Computed values

ScVO4 [P2/c, no. 13]
functional: HSE06 hybrid DFT
theoretical E_gap: 3.38 eV
measured: ScVO4 (I41/amd): optical gap = 3.49 eV (77 K, lowest band of the luminescence excitation spectrum)

wolframite-type MgMoO4 [P2/c]
functional: HSE06 hybrid DFT
theoretical minimum direct band gap: 4.102 eV
measured: MgMoO4 (C2/m): optical gap = 4.97 eV (the energy at which the edge's Urbach tails converge, from 100 to 500 K, by optical absorption, on a single crystal)